{"compound": "SrCd2As2", "space_group": "P-3m1", "method": "DFT-PBEsol", "lowest q = 0 optical phonon frequency ν_opt (minus sign if imaginary) [cm⁻¹]": 60.10, "mean coefficient of linear thermal expansion at room temperature [ppm/K]": 14.80, "in-plane (⊥ c) coefficient of linear thermal expansion at room temperature [ppm/K]": 12.21, "c-axis coefficient of thermal expansion (CTE) at room temperature [ppm/K]": 19.99, "overall Grueneisen parameter (T = 300 K)": 1.462, "Cp at room temperature [J/(mol K)]": 123.30}
{"compound": "L10 NiCu", "experimental value": "Cu0.5Ni0.5 (alloy, Fm-3m): heat capacity 24 J/(mol K) (nominal 50/50 alloy)", "method": "DFT-PBEsol", "lowest q = 0 optical phonon frequency ν_opt (minus sign if imaginary) [cm⁻¹]": 199.8, "mean coefficient of linear thermal expansion at room temperature [ppm/K]": 12.09, "overall Grueneisen parameter (T = 300 K)": 1.946, "Cp at room temperature [J/(mol K)]": 48.72, "entropy at 298.15 K [J/(mol K)]": 58.62}
{"compound": "delafossite copper aluminum oxide (CuAlO2)", "space_group": "R3̄m", "experimental value": "linear thermal expansion coefficient 11.2 10⁻⁶/K (delafossite, along a, 298 to 1273 K), linear thermal expansion coefficient 4.1 10⁻⁶/K (delafossite, along c, 298 to 1273 K), linear thermal expansion coefficient 4.1 10⁻⁶/K (delafossite, along c)", "method": "PET-OMAD-S (machine-learned potential)", "lowest q = 0 optical phonon frequency ν_opt (minus sign if imaginary) [cm⁻¹]": 142.6, "mean coefficient of linear thermal expansion at room temperature [ppm/K]": 6.799, "in-plane (⊥ c) coefficient of linear thermal expansion at room temperature [ppm/K]": 10.64, "c-axis coefficient of thermal expansion (CTE) at room temperature [ppm/K]": -0.884, "overall Grueneisen parameter (T = 300 K)": 1.174, "Cp at room temperature [J/(mol K)]": 71.88}
{"compound": "monoclinic zirconia (ZrO2)", "system": "at 12 GPa", "experimental value": "ZrO2 (monoclinic, P21/c) at ambient pressure: linear thermal expansion coefficient 7.72 10⁻⁶/K (298 to 1323 K); ZrO2 (α, P21/c) at ambient pressure: standard entropy 50.36 J/(mol K) (298 K); ZrO2 (α, monoclinic, P21/c) at ambient pressure: heat capacity 13.43 cal/(mol K) (single crystal, 298.15 K)", "method": "DFT-PBEsol", "lowest q = 0 optical phonon frequency ν_opt (minus sign if imaginary) [cm⁻¹]": 186.4, "mean coefficient of linear thermal expansion at room temperature [ppm/K]": 3.595, "overall Grueneisen parameter (T = 300 K)": 0.609, "Cp at room temperature [J/(mol K)]": 54.63, "entropy at 298.15 K [J/(mol K)]": 46.71}
{"compound": "Ag₃Sn", "space_group": "Pm3̄m", "experimental value": "Ag3Sn (Pmmn): linear thermal expansion coefficient 22.2 10⁻⁶/K (289 to 509 K), standard entropy 187.5 J/(mol K) (298.15 K, solid-state EMF at 327-427 K)", "method": "DFT-PBEsol", "lowest q = 0 optical phonon frequency ν_opt (minus sign if imaginary) [cm⁻¹]": 89.40, "mean coefficient of linear thermal expansion at room temperature [ppm/K]": 20.65, "overall Grueneisen parameter (T = 300 K)": 2.777, "Cp at room temperature [J/(mol K)]": 103.84, "entropy at 298.15 K [J/(mol K)]": 184.44}
{"compound": "maldonite (Au₂Bi)", "system": "at 6 GPa", "method": "DFT-PBEsol", "lowest q = 0 optical phonon frequency ν_opt (minus sign if imaginary) [cm⁻¹]": 16.10, "mean coefficient of linear thermal expansion at room temperature [ppm/K]": 11.99, "overall Grueneisen parameter (T = 300 K)": 2.701, "Cp at room temperature [J/(mol K)]": 76.29, "entropy at 298.15 K [J/(mol K)]": 157.44}
{"compound": "AlB2-type ScB2", "space_group": "P6/mmm", "experimental value": "linear thermal expansion coefficient 7.1 10⁻⁶/K (293 to 873 K, average over directions), linear thermal expansion coefficient 7.6 10⁻⁶/K (AlB2 type, along c, 293 to 873 K, X-ray diffraction)", "method": "PET-OMAD-S (machine-learned potential)", "lowest q = 0 optical phonon frequency ν_opt (minus sign if imaginary) [cm⁻¹]": 414.0, "mean coefficient of linear thermal expansion at room temperature [ppm/K]": 5.590, "in-plane (⊥ c) coefficient of linear thermal expansion at room temperature [ppm/K]": 1.681, "c-axis coefficient of thermal expansion (CTE) at room temperature [ppm/K]": 13.41, "overall Grueneisen parameter (T = 300 K)": 1.063, "Cp at room temperature [J/(mol K)]": 49.50}
{"compound": "δ′-LiAl₃", "space_group": "Pm3̄m", "method": "DFT-PBEsol", "lowest q = 0 optical phonon frequency ν_opt (minus sign if imaginary) [cm⁻¹]": 214.6, "mean coefficient of linear thermal expansion at room temperature [ppm/K]": 18.15, "overall Grueneisen parameter (T = 300 K)": 1.576, "Cp at room temperature [J/(mol K)]": 91.92, "entropy at 298.15 K [J/(mol K)]": 97.68}
{"compound": "Heusler ScNi₂In", "method": "DFT-PBEsol", "lowest q = 0 optical phonon frequency ν_opt (minus sign if imaginary) [cm⁻¹]": 126.6, "mean coefficient of linear thermal expansion at room temperature [ppm/K]": 13.21, "overall Grueneisen parameter (T = 300 K)": 1.980, "Cp at room temperature [J/(mol K)]": 98.60, "entropy at 298.15 K [J/(mol K)]": 137.84}
{"compound": "Ru₂Ir", "space_group": "P3̄m1", "method": "PET-OMAD-S (machine-learned potential)", "lowest q = 0 optical phonon frequency ν_opt (minus sign if imaginary) [cm⁻¹]": 113.6, "mean coefficient of linear thermal expansion at room temperature [ppm/K]": 6.834, "in-plane (⊥ c) coefficient of linear thermal expansion at room temperature [ppm/K]": 6.893, "c-axis coefficient of thermal expansion (CTE) at room temperature [ppm/K]": 6.715, "overall Grueneisen parameter (T = 300 K)": 2.384, "Cp at room temperature [J/(mol K)]": 71.70}
{"compound": "hcp scandium (Sc)", "experimental value": "linear thermal expansion coefficient 10 10⁻⁶/K, Grüneisen parameter 1.16 (hcp (α), 298 K), heat capacity 25.52 J/(mol K) (298.15 K), standard entropy 8.28 cal/(mol K) (α, 298 K)", "method": "PET-OMAD-S (machine-learned potential)", "lowest q = 0 optical phonon frequency ν_opt (minus sign if imaginary) [cm⁻¹]": 135.3, "mean coefficient of linear thermal expansion at room temperature [ppm/K]": 8.463, "overall Grueneisen parameter (T = 300 K)": 0.733, "Cp at room temperature [J/(mol K)]": 23.98, "entropy at 298.15 K [J/(mol K)]": 34.72}
{"compound": "NaBiS2", "space_group": "R-3m", "method": "PET-OMAD-S (machine-learned potential)", "lowest q = 0 optical phonon frequency ν_opt (minus sign if imaginary) [cm⁻¹]": 92.83, "mean coefficient of linear thermal expansion at room temperature [ppm/K]": 23.13, "in-plane (⊥ c) coefficient of linear thermal expansion at room temperature [ppm/K]": 17.30, "c-axis coefficient of thermal expansion (CTE) at room temperature [ppm/K]": 34.79, "overall Grueneisen parameter (T = 300 K)": 1.706, "Cp at room temperature [J/(mol K)]": 98.52}
{"compound": "half-Heusler MgCuBi", "space_group": "F4̄3m", "method": "DFT-PBEsol", "lowest q = 0 optical phonon frequency ν_opt (minus sign if imaginary) [cm⁻¹]": 142.9, "mean coefficient of linear thermal expansion at room temperature [ppm/K]": 16.96, "overall Grueneisen parameter (T = 300 K)": 1.743, "Cp at room temperature [J/(mol K)]": 74.13, "entropy at 298.15 K [J/(mol K)]": 116.40}
{"compound": "Li₂MgTl", "space_group": "Fm3̄m", "method": "PET-OMAD-S (machine-learned potential)", "lowest q = 0 optical phonon frequency ν_opt (minus sign if imaginary) [cm⁻¹]": 132.2, "mean coefficient of linear thermal expansion at room temperature [ppm/K]": 33.67, "overall Grueneisen parameter (T = 300 K)": 1.560, "Cp at room temperature [J/(mol K)]": 94.32, "entropy at 298.15 K [J/(mol K)]": 130.92}
{"compound": "InBNP", "space_group": "P3m1", "method": "PET-OMAD-S (machine-learned potential)", "lowest q = 0 optical phonon frequency ν_opt (minus sign if imaginary) [cm⁻¹]": 121.0, "mean coefficient of linear thermal expansion at room temperature [ppm/K]": 4.138, "in-plane (⊥ c) coefficient of linear thermal expansion at room temperature [ppm/K]": 5.933, "c-axis coefficient of thermal expansion (CTE) at room temperature [ppm/K]": 0.546, "overall Grueneisen parameter (T = 300 K)": 0.755, "Cp at room temperature [J/(mol K)]": 71.08}
{"compound": "SrMg₂Sb₂", "space_group": "P3̄m1", "method": "DFT-PBEsol", "lowest q = 0 optical phonon frequency ν_opt (minus sign if imaginary) [cm⁻¹]": 74.54, "mean coefficient of linear thermal expansion at room temperature [ppm/K]": 13.88, "in-plane (⊥ c) coefficient of linear thermal expansion at room temperature [ppm/K]": 12.00, "c-axis coefficient of thermal expansion (CTE) at room temperature [ppm/K]": 17.62, "overall Grueneisen parameter (T = 300 K)": 1.271, "Cp at room temperature [J/(mol K)]": 120.80}
{"compound": "YZnPb", "space_group": "F4̄3m", "method": "DFT-PBEsol", "lowest q = 0 optical phonon frequency ν_opt (minus sign if imaginary) [cm⁻¹]": 118.9, "mean coefficient of linear thermal expansion at room temperature [ppm/K]": 19.70, "overall Grueneisen parameter (T = 300 K)": 2.031, "Cp at room temperature [J/(mol K)]": 76.77, "entropy at 298.15 K [J/(mol K)]": 137.88}
{"compound": "antifluorite sodium sulfide (Na2S)", "experimental value": "heat capacity 82.8 J/(mol K) (298 K), standard entropy 23.4 cal/(mol K) (298 K)", "method": "PET-OMAD-S (machine-learned potential)", "lowest q = 0 optical phonon frequency ν_opt (minus sign if imaginary) [cm⁻¹]": 185.7, "mean coefficient of linear thermal expansion at room temperature [ppm/K]": 32.62, "overall Grueneisen parameter (T = 300 K)": 1.632, "Cp at room temperature [J/(mol K)]": 74.10, "entropy at 298.15 K [J/(mol K)]": 97.80}
{"compound": "In₃PSb₂", "space_group": "Imm2", "method": "DFT-PBEsol", "lowest q = 0 optical phonon frequency ν_opt (minus sign if imaginary) [cm⁻¹]": 37.82, "mean coefficient of linear thermal expansion at room temperature [ppm/K]": 5.091, "overall Grueneisen parameter (T = 300 K)": 0.593, "Cp at room temperature [J/(mol K)]": 142.80, "entropy at 298.15 K [J/(mol K)]": 243.66}
{"compound": "ordered In₀.₂₅Al₀.₇₅P", "space_group": "P4̄3m", "method": "DFT-PBEsol", "lowest q = 0 optical phonon frequency ν_opt (minus sign if imaginary) [cm⁻¹]": 91.33, "mean coefficient of linear thermal expansion at room temperature [ppm/K]": 3.284, "overall Grueneisen parameter (T = 300 K)": 0.493, "Cp at room temperature [J/(mol K)]": 42.40, "entropy at 298.15 K [J/(mol K)]": 47.88}
{"compound": "Heusler ScPd₂Ga", "method": "DFT-PBEsol", "lowest q = 0 optical phonon frequency ν_opt (minus sign if imaginary) [cm⁻¹]": 97.98, "mean coefficient of linear thermal expansion at room temperature [ppm/K]": 14.91, "overall Grueneisen parameter (T = 300 K)": 2.542, "Cp at room temperature [J/(mol K)]": 100.20, "entropy at 298.15 K [J/(mol K)]": 155.72}
{"compound": "PtAl₃", "space_group": "P6̄m2", "method": "DFT-PBEsol", "lowest q = 0 optical phonon frequency ν_opt (minus sign if imaginary) [cm⁻¹]": 104.8, "mean coefficient of linear thermal expansion at room temperature [ppm/K]": 14.96, "in-plane (⊥ c) coefficient of linear thermal expansion at room temperature [ppm/K]": 16.79, "c-axis coefficient of thermal expansion (CTE) at room temperature [ppm/K]": 11.29, "overall Grueneisen parameter (T = 300 K)": 2.019, "Cp at room temperature [J/(mol K)]": 95.24}
{"compound": "NiCu2Ag", "space_group": "P4/mmm", "method": "DFT-PBEsol", "lowest q = 0 optical phonon frequency ν_opt (minus sign if imaginary) [cm⁻¹]": 133.2, "mean coefficient of linear thermal expansion at room temperature [ppm/K]": 13.99, "overall Grueneisen parameter (T = 300 K)": 2.146, "Cp at room temperature [J/(mol K)]": 98.44, "entropy at 298.15 K [J/(mol K)]": 134.20}
{"compound": "fluorite-type PtAl2", "space_group": "Fm-3m", "method": "PET-OMAD-S (machine-learned potential)", "lowest q = 0 optical phonon frequency ν_opt (minus sign if imaginary) [cm⁻¹]": 239.5, "mean coefficient of linear thermal expansion at room temperature [ppm/K]": 7.957, "overall Grueneisen parameter (T = 300 K)": 1.443, "Cp at room temperature [J/(mol K)]": 68.64, "entropy at 298.15 K [J/(mol K)]": 86.52}